Formula	Space group	Case	Theory	Remark	Result	observed
TlCd2F5	Cmcm	-	r2SCAN meta-GGA	-	energy above hull 48 meV/atom; cohesive energy 3.38 eV/atom; density 6.26 g/cm³; formation energy with spin-orbit coupling -2.274 eV/atom	-
tetragonal Fr4PoSe	#123	-	r²SCAN+rVV10	-	distance to the next valence band 0.00 eV	-
SrAgBiSe3	P21/m	-	r²SCAN+rVV10	-	mean phonon frequency (Ag) 82 cm-1; mean phonon frequency (Sr) 100 cm-1; mean phonon frequency (Bi) 73 cm-1; mean phonon frequency (Se) 122 cm-1	-
cubic La2NiRh	#225	-	r2SCAN meta-GGA	-	mean Bader basin volume (La) 21.6 Å³; mean Bader basin volume (Ni) 21.0 Å³; mean Bader basin volume (Rh) 25.9 Å³	-
NiHfF6	R-3	at 300 K	r²SCAN+U	-	frequency below which heat is carried (50%) 60 cm-1; frequency below which heat is carried (90%) 174 cm-1	-
ScZrP2	R-3m	-	r2SCAN meta-GGA	metallic, and in good metals electrons carry most of the heat	electronic thermal conductivity by Wiedemann Franz at 300 K 38 W/(m K); bulk over shear modulus 1.56; longitudinal sound speed 7.13 km/s; transverse sound speed 4.19 km/s; mean sound speed 4.65 km/s; Debye temperature 522 K; minimum lattice thermal conductivity 1.2 W/(m K)	-
Ti6Pd7Al16	Fm-3m	-	r2SCAN meta-GGA	-	rms displacement along one axis at 0 K (Ti) 0.051 Å; rms displacement along one axis at 0 K (Pd) 0.036 Å; rms displacement along one axis at 0 K (Al) 0.050 Å	-
zinc-blende Si0.5Ge0.5	-	uniaxial strain ∥ [001]: +2.4%	GFN1-xTB (tight binding)	without LO-TO splitting	highest zone-center phonon 328 cm-1	Si0.5Ge0.5 (diamond-type random alloy, Fd-3m): highest zone-centre phonon = 490 cm⁻¹ (film, 300 K, Raman scattering)
rhombohedral chromium(III) carbodiimide	#167	-	r²SCAN shifted to the HSE06 gap	-	refractive index at long wavelengths 2.42; electronic permittivity 5.88; refractive index at 589 nm 2.63; birefringence at long wavelengths 1.114; birefringence at 589 nm 1.384; onset of direct absorption at 1 per μm 3.07 eV	-
tetragonal LaCoSn3	#107	-	r2SCAN meta-GGA	-	shear modulus 35.7 GPa; Young's modulus 93.0 GPa; Poisson ratio 0.30; density 7.75 g/cm³; hydrostatic bulk modulus 78.7 GPa; universal anisotropy index 0.35	-
cubic Hf4Rh7Ge6	#229	-	r2SCAN meta-GGA	-	elastic constant (C11) 306 GPa; elastic constant (C12) 141 GPa; elastic constant (C44) 106 GPa	-
orthorhombic ZrPdGe	#62	-	r2SCAN meta-GGA	-	interband ε2 (3 eV) 15; interband ε2 (5 eV) 9.2	-
SrDy2O4	Pnma	at 600 K	r2SCAN meta-GGA	-	cubic forces at classical thermal displacements percent of harmonic 22; four phonon percent of heat carrying phonons scattering 16; tunnelling percent of conductivity 24	-
Ca4Al6O13	I-43m	Hg substituting for Al, 1 in 12	WC	-	net spin moment of the cell 1 μB; largest spin moment on one atom 0.158 μB	-
rhombohedral InGa4AsBi4	#160	-	PET-OMat-S (machine-learned potential)	-	formation energy 0.02 eV/atom	-
triclinic Ni2MnSbO6	#1	-	r²SCAN+U	-	magnetisation 0.44 T	-